At the r2SCAN+rVV10 level, SnP3 in R-3m shows a magnetic moment per atom of 0.00 Bohr magnetons per atom.

At the r2SCAN level, PtTaTi$_{2}$N in P4/mmm shows a slope of ln(magnetic moment) vs. ln(volume) of 2.62 and a bulk modulus of elasticity of 234 GPa.

According to r2SCAN, Y$_{8}$P$_{3}$NTe$_{4}$ in R$\bar{3}$m has a Te 5s orbital occupancy per atom of 1.6, a mean energy of the filled tellurium 5s states measured from the Fermi level of -12.18 eV, a Te 5p orbital occupancy per atom of 4.6 and a mean energy of the filled tellurium 5p states measured from the Fermi level of -3.75 eV.

According to r2SCAN+U, Rb2CrO3 in C2/c has a calculated band gap of 1.79 eV.

According to r2SCAN+rVV10, Y6BiSb2Te3 in C2/m has a mean energy of the filled tellurium 5p states measured from the Fermi level of -4.48 eV.

According to r2SCAN, the (001) surface of La3B2N4 in Immm (ending in La over 2 N) has a γ$_{surf}$ of 1.31 J m-2.

At the r2SCAN level, Al$_{2}$ZnLa$_{3}$ in P4/mmm shows a modulus of the aluminum nuclear quadrupole coupling e²Qq/h of 3.39 MHz and a highest NQR transition frequency for Al of 1.02 MHz.

According to HSE06, the point defect Li$_{i}$ in MoO$_{3}$ in Pna2$_{1}$ has a (0/+1) CTL above the VBM of 3.06 eV and a donor ionization energy (0/+1) of 0.02 eV.

According to r2SCAN, Al$_{9}$Fe$_{3}$La in C2/m has a (ρλ)_max (worst transport axis) of 29.6 ×10⁻¹⁶ Ω m² and a spin polarization P of the electric current of 30 %.

At the r2SCAN+rVV10 shifted to the HSE06 gap level, C$_{14}$H$_{14}$N$_{2}$O$_{4}$Zn in P$\bar{1}$ shows a n(0) of 1.72, an ion-clamped dielectric constant of 2.97, a real refractive index (589 nm) of 1.76, a Δn(λ → ∞) of 0.302, a 589 nm birefringence of 0.344 and an Abbe number of 25.

According to r2SCAN, AgGa(SeO4)2 in C2/m has a B/G of 1.84, a longitudinal wave speed c$_{L}$ of 4.24 km/s, a transverse elastic wave velocity v$_{t}$ of 2.38 km/s, an average speed of sound of 2.65 km/s, a θ$_{Debye}$ of 333 K and a κ$_{ph}$,min of 0.89 W/m·K.

At the r2SCAN level, InVO$_{3}$ in R$\bar{3}$ shows an atomic volume of 11.4 Å^3/atom.

At the r2SCAN+rVV10 level, Ba$_{2}$SnO$_{4}$(001) (I4/mmm) with a Ba$_{2}$In$_{2}$O$_{5}$(100) (Ima2) overlayer shows a shortest nearest-neighbor distance across the interface of 2.13 Å.

At the r2SCAN+U shifted to the HSE06 gap level, CoRbTeO$_{6}$ in P312 shows a n(0) of 2.19, an ion-clamped dielectric constant of 4.81, a real refractive index (589 nm) of 2.56, a Δn(λ → ∞) of 0.267, a 589 nm birefringence of 0.509 and an E$_{onset}$ (direct absorption, α = 1/μm) of 2.22 eV.

At the r2SCAN level, AlPt$_{2}$ScCa in I$\bar{4}$m2 shows a perceptual lightness L* of 70, a CIE a* of 5, a yellowness (b*) of 1 and a CIE 1976 a,b chroma of 5.

At the r2SCAN+rVV10 level, Fr2NaPuAt6 in Fm-3m shows a magnetic moment on the plutonium atom of 4.91 μB.

At the r2SCAN+rVV10 level, AsS$_{2}$ in P2$_{1}$ shows a shear elastic modulus of 12.3 GPa, a modulus of elasticity in tension of 30.0 GPa, a Poisson's ratio of 0.22, a ρ$_{calc}$ of 3.39 g/cm3, a bulk modulus of elasticity of 17.7 GPa and a universal anisotropy index A^U of 1.2.

At the HSE06 level, Ti3Ni in P4/mmm (on the lattice of Zr3Ni) shows a calculated band gap of 0.00 eV.

At the r2SCAN shifted to the HSE06 gap level, U$_{3}$SrCs$_{4}$O$_{12}$ in Im$\bar{3}$m shows an E$_{onset}$ (direct absorption, α = 10/μm) of 4.05 eV, an α$_{direct}$ at λ = 589 nm of 0.00 per μm and a maximum theoretical PV efficiency for a 0.5-micrometer-thick absorber (direct absorption only) of 0.3 %.

At the r2SCAN level, the interface between ScAs and 6H-SiC(000$\bar{1}$) shows an areal energy density of the interface of 2.09 J m-2.

According to r2SCAN+rVV10, non-crystalline Ta$_{27.3}$Ga$_{1.7}$O$_{70.9}$ (remark: a learned potential made the glass) has a volumetric mass density of 7.124 g/cm3, a modulus of elasticity in tension of 86.644 GPa, an average cation coordination of 5.444, a bond length averaged over all bonds of 1.942 Å and a formation energy relative to the pure elements of -2.968 eV atom⁻¹.

At the r2SCAN + SOC level, conduction-band electrons in Ga$_{2}$Rh$_{2}$Sr in Fddd (remark: The undoped crystal's own electrons and holes change the coefficient by 10 μV/K or more up to 10¹⁹ per cm³ at 300 K, up to 10²⁰ at 600 K and up to 10²¹ at 900 K, and the second set's often at heavier doping and lower temperature too. Those values hang on the gap, and on giving electrons and holes the same relaxation time. HSE06 gives these bands a gap of 0.05 eV) shows a thermopower S with 1e+18 carriers/cm³ at 600 K of -40 μV K⁻¹, a thermopower S with 1e+19 carriers/cm³ at 600 K of -58 μV K⁻¹, a thermopower S with 1e+20 carriers/cm³ at 600 K of -174 μV K⁻¹ and a thermopower S with 1e+21 carriers/cm³ at 600 K of -133 μV K⁻¹.

At the r2SCAN+U and HSE06 level, NiW$_{3}$P$_{6}$O$_{24}$ in P1 shows a highest polar LO phonon frequency of 1322 cm⁻¹.

At the HSE06 level, FeNiRbF$_{6}$ in P312 shows a calculated band gap of 4.38 eV.

At the r2SCAN+rVV10 level, BeHBr in Cmc21 shows a calculated band gap of 5.42 eV.

At the r2SCAN level, Y$_{5}$As$_{4}$P in I4/m shows a second-order elastic constant C$_{11}$ of 180 GPa, a second-order elastic constant C$_{12}$ of 41.1 GPa, a second-order elastic constant C$_{13}$ of 28.2 GPa, a second-order elastic constant C$_{33}$ of 193 GPa, a second-order elastic constant C$_{44}$ of 46.1 GPa and a second-order elastic constant C$_{66}$ of 59.1 GPa.

At the SG4 level, SnCuNi$_{2}$ in Fm$\bar{3}$m shows an atomic volume of 12.8 Å^3/atom. Experiment gives it a volume of 13.05 Å³/atom (diffraction).

According to r2SCAN+rVV10, non-crystalline Al$_{21.6}$Y$_{21.6}$O$_{40.3}$N$_{16.4}$ (remark: a learned potential made the glass; this method failed its lab check; its conductivities tend to be low) has an AF thermal conductivity at 100 K of 0.435 W/m·K, an AF thermal conductivity at 150 K of 0.611 W/m·K, an AF thermal conductivity at 200 K of 0.737 W/m·K, an AF thermal conductivity at 250 K of 0.827 W/m·K, an AF thermal conductivity at 400 K of 0.973 W/m·K and an AF thermal conductivity at 500 K of 1.02 W/m·K.

At the MACE-MPA-0 (machine-learned potential) level, CuPt$_{4}$Ni$_{4}$ in I4/mmm shows an atomic volume of 13.4 Å^3/atom.

At the r2SCAN+rVV10 level, amorphous Ga30As21Se49 (remark: a learned potential made the glass) shows a harmonic specific heat at 100 K of 0.221 J/g·K, a harmonic specific heat at 150 K of 0.270 J/g·K, a harmonic specific heat at 200 K of 0.293 J/g·K, a harmonic specific heat at 250 K of 0.306 J/g·K, a harmonic specific heat at 300 K of 0.313 J/g·K and a harmonic specific heat at 400 K of 0.321 J/g·K.

According to r2SCAN+U, Cr2Ti2O7 in C2/m has a shear elastic modulus of 58.8 GPa, a modulus of elasticity in tension of 157 GPa, a Poisson's ratio of 0.34, a ρ$_{calc}$ of 3.89 g/cm3, a bulk modulus of elasticity of 156 GPa and a universal anisotropy index A^U of 1.0.

At the r2SCAN level, AuPd$_{9}$Fe$_{2}$ in P4/mmm shows an average net Bader charge per Fe atom of 0.86 e, an average net Bader charge per Pd atom of -0.17 e and an average net Bader charge per Au atom of -0.20 e.